{"compound": "monoclinic K₂HSeI", "space_group": "P2₁/m", "method": "DFT-r2SCAN", "lattice constant a [Å]": 6.978, "b [Å]": 5.095, "lattice parameter c [Å]": 9.434, "calculated density [g/cm³]": 2.845, "average distance from each atom to its closest neighbor [Å]": 2.482, "angle between the a and c axes of the conventional cell [°]": 97.14}
{"compound": "CsCl-type AlRu", "system": "(110)-plane biaxial strain: +0.5%", "method": "DFT-PBEsol", "calculated energy band gap [eV]": 0.00, "experiment": "unstrained AlRu (Pm-3m): band gap = 0 eV (metallic, no gap)"}
{"compound": "GaP(110) with a LiBr(110) overlayer, lattice match 2", "method": "r2SCAN+rVV10", "separation work [J/m²]": 0.745, "shortest film–substrate distance [Å]": 2.63, "interfacial dipole [eV]": -0.884}
{"compound": "tetragonal Ca₄As₂S", "space_group": "I4̄2d", "method": "phonons at Γ and the response to a field (r2SCAN+rVV10)", "AMSET input static dielectric constant ε0": 18.4, "effective PO phonon energy ħω_PO [meV]": 30}
{"compound": "orthorhombic AgK₂Sb", "space_group": "Cmcm", "method": "HSE06 + spin-orbit coupling", "Seebeck coefficient at zero doping and T = 900 K [μV/K]": -719}
{"compound": "tetragonal ZnHgMg₂Se₄", "space_group": "I4̄2m", "method": "DFT-HSE06", "calculated energy band gap [eV]": 2.14}
{"compound": "tetragonal Ti₃Bi₄O₁₂", "method": "r2SCAN + spin-orbit coupling", "intrinsic σ/τ at 900 K [×10¹⁸ per Ω m s]": 0.00031}
{"compound": "monoclinic YDyLi₂S₄", "space_group": "P2/m", "method": "DFT-r2SCAN", "mean atomic volume [A^3/atom]": 20.4}
{"compound": "monoclinic Sn₆Sb₂AsTe₃", "space_group": "C2/m", "method": "r2SCAN+rVV10", "Sn-5s N(EF) per eV per Sn atom": 0.21, "Sn-5p N(EF) per eV per Sn atom": 0.25, "Sb-5s N(EF) per eV per Sb atom": 0.024, "Sb-5p N(EF) per eV per Sb atom": 0.70, "As-4s N(EF) per eV per As atom": 0.025, "As-4p N(EF) per eV per As atom": 0.43}
{"compound": "monoclinic RhHf₂Ge₂", "space_group": "C2/m", "method": "DFT-r2SCAN", "main component Vzz of the EFG tensor at Rh [×10²¹ V/m²]": 5.06, "asymmetry parameter of the electric field gradient at Rh": 0.15}
{"compound": "monoclinic Ta₄RuCo₂Se₁₂", "space_group": "C2/m", "method": "r2SCAN+rVV10", "nearest-neighbour bond length d(Co–Se) [Å]": 2.36, "nearest-neighbour bond length d(Ru–Se) [Å]": 2.44, "nearest-neighbour bond length d(Ta–Se) [Å]": 2.52}
{"compound": "KErTe₂(101̄4) with a MoO₃(100) overlayer", "method": "r2SCAN+rVV10", "separation work [J/m²]": 0.539, "shortest film–substrate distance [Å]": 2.21, "interfacial dipole [eV]": 1.98}
{"compound": "(112̄3) rhombohedral GeSb₃Se₆ surface", "space_group": "R3", "method": "DFT-r2SCAN", "surface energy [J/m²]": 0.11}
{"compound": "triclinic Sn₁₅Zn₁₆RhAs₂₄N₈", "space_group": "P1", "method": "DFT-r2SCAN", "calculated density [g/cm³]": 5.85, "formation energy with respect to competing phases [meV/atom]": 120, "energy of cohesion [eV atom⁻¹]": 3.00, "N(EF) [per eV per atom]": 0.03}
{"compound": "CrRh3Se4", "space_group": "P-43m", "method": "DFT-r2SCAN", "main component Vzz of the EFG tensor at Se [×10²¹ V/m²]": -14.6, "asymmetry parameter of the electric field gradient at Se": 0.01}
{"compound": "Li2Cr(PO4)2", "space_group": "Cc", "method": "r2SCAN+U", "DOS effective mass md* of the conduction band [m_0]": 6.1, "electron effective density of states (Nc) at 300 K [cm⁻³]": 3.8e+20, "spacing of the two lowest conduction bands in the spin channel of the CBM [eV]": 0.00, "opposite-spin CB edge relative to the overall CB minimum [eV]": 2.10, "hole mass [m_0]": 4.1, "m*_DOS,h [m_0]": 4.3}
{"compound": "TiRuIrAl", "space_group": "F-43m", "method": "DFT-r2SCAN", "E_hull [meV/atom]": 0.0, "energy of cohesion [eV atom⁻¹]": 6.51, "calculated density [g/cm³]": 10.98, "formation enthalpy with spin-orbit coupling [eV atom⁻¹]": -1.080}
{"compound": "B2 CuTi", "system": "at the lattice parameters of TiRu", "method": "WC", "net spin moment [μB/atom]": 0.44}
{"compound": "rhombohedral ZnSmPO", "space_group": "R3̄m", "method": "DFT-r2SCAN", "remark": "4f moments left out", "net spin moment [μB/atom]": 0.00}
{"compound": "monoclinic Cu₅Rb₃O₄", "space_group": "P2₁/c", "method": "DFT-r2SCAN", "average QTAIM atomic volume of Rb [Å3]": 28.1, "average QTAIM atomic volume of Cu [Å3]": 20.6, "average QTAIM atomic volume of O [Å3]": 15.2}
{"compound": "hexagonal CdSe", "space_group": "P6₃mc", "system": "substitutional O on the Se site, 2b site (1/3, 2/3, 0.44), under the growth conditions most favorable for the defect", "method": "r2SCAN+rVV10 with HSE06 band edges", "E_form (EF at midgap) [eV]": 0.68}
{"compound": "RbVP2S7", "space_group": "C2", "system": "at 300 K", "method": "r2SCAN+rVV10", "median vg of heat-carrying phonons along the κ_max direction [km s⁻¹]": 1.3, "median lifetime of heat-carrying phonons along the direction of highest thermal conductivity [ps]": 2.0}
{"compound": "monoclinic SnMgF₄", "space_group": "C2/c", "method": "DFT-r2SCAN", "second-order elastic constant C46 [GPa]": 3.2}
{"compound": "tetragonal MgSc₂Ge₂", "space_group": "P4/mbm", "method": "DFT-r2SCAN", "energy below which phonons contribute half of the electrical resistivity at 77 K [meV]": 19}